a dielectric-dependent hybrid with spin–orbit coupling run on KTaO3/LaIn0.25Sc0.75O3 interface grown on KTaO3(001) (remark: this method failed a lab check: barrier for electrons) finished: electron barrier from KTaO3 into LaIn0.25Sc0.75O3 = 2.845 eV
HSE06 run on PbFCl-type ClNdO (remark: 4f levels left out) finished: calculated band gap = 6.15 eV; vs experiment: ClNdO (P4/nmm): band gap 4.57 eV (nanostructure)
r2SCAN run on Ag2In8Sn (No. 2) finished: N(E_F) with SOC = 0.42 per eV per atom
r2SCAN+rVV10 run on La3PS2 (No. 164) finished: imaginary dielectric function ε_2 (interband only) at 0.5 eV = 7.1, imaginary dielectric function ε_2 (interband only) at 0.75 eV = 1.8, imaginary dielectric function ε_2 (interband only) at 1 eV = 1.0, imaginary dielectric function ε_2 (interband only) at 1.25 eV = 0.75, imaginary dielectric function ε_2 (interband only) at 1.5 eV = 0.63, imaginary dielectric function ε_2 (interband only) at 2 eV = 1.2
r2SCAN run on La2Rh2Sn3 (No. 12) finished: free-carrier plasma energy without interband screening = 3.51 eV, minimum Drude plasma frequency over polarization directions = 2.91 eV, energy of the lowest plasmon mode = 13.14 eV, solar absorptivity of the opaque material = 45 %, luminous transmittance of a 10 nm thick film = 25 %, bandwidth of hyperbolic dispersion = 0.00 eV
LDA run on ordered Sr0.5Ca0.5Te2 (No. 125), +1.6% uniaxial strain along [110], other dimensions held (remark: doubtful: the gap is so narrow that the bands may be crossed or inverted) finished: calculated smallest direct gap = 0.998 eV
r2SCAN run on CCoInNi2 (No. 123) finished: Co magnetic moment = 1.19 μB, Ni magnetic moment = 0.10 μB, C magnetic moment = 0.03 μB
HSE06 run on H-type La2Si2O7 (P-1), La vacancy, site 2i at 0.24 0.72 0.35 (remark: further charges may be stable) finished: ε(+/2+) − E_v = 0.84 eV, E_c − ε(+/2+) = 6.04 eV, ε(0/+) − E_v = 1.56 eV, E_c − ε(0/+) = 5.32 eV, ε(3−/0) − E_v = 1.69 eV, E_c − ε(3−/0) = 5.19 eV
r2SCAN run on HfLa6O12 (No. 148), neutral Vac_Hf, Hf-rich finished: formation energy E_f = 11.26 eV
r2SCAN+rVV10 run on Ca2Pb3SnTe6 (C2/m) finished: formation energy from the elements = -0.92 eV atom⁻¹
r2SCAN run on Mg2CdZnS4 (I-42m), (110) surface, ending in CdZnS2 over S, from the bulk band edges finished: surface ionisation energy = 6.83 eV
PBEsol run on Ba2Bi2SY2 (No. 139), (100) surface, 10.3 Å film finished: γ_surf = 0.63 J/m²
r2SCAN run on FeNi3Pt2 (No. 69) finished: V_zz at the Fe nucleus = 4.03 ×10²¹ V/m², quadrupole asymmetry parameter for iron = 0.23
r2SCAN run on CaWO4 (I41/a), W 4f core level, reference: tungsten, in space group 229 finished: core-level-to-VBM binding energy difference = 32.61 eV, shift in binding energy = 1.21 eV, initial-state CLS = -0.78 eV, relaxation contribution to the binding energy shift = 1.99 eV
r2SCAN with spin–orbit coupling run on Ba2HfTe2S2 (I4/mmm), electrons (remark: The undoped crystal's own electrons and holes change the coefficient by 10 μV/K or more up to 10¹⁹ per cm³ at 600 K and up to 10¹⁹ at 900 K, and the second set's often at heavier doping and lower temperature too. Those values hang on the gap, and on giving electrons and holes the same relaxation time. r2SCAN usually makes a gap too narrow. HSE06 gives these bands a gap of 0.56 eV) finished: S (900 K, doping 1e+18 cm⁻³) = -87 μV/K, S (900 K, doping 1e+19 cm⁻³) = -153 μV/K, S (900 K, doping 1e+20 cm⁻³) = -145 μV/K
r2SCAN+rVV10 run on amorphous Al72Ti19Mg9 oxide (remark: a learned potential made the glass) finished: volumetric mass density = 3.31 g/cc